1. InPO4 (space group P6_222): DFT (r2SCAN) V/N 18.2 A^3/atom [lab value: InPO4 (Cmcm): volume = 11.75 Å³/atom (diffraction)]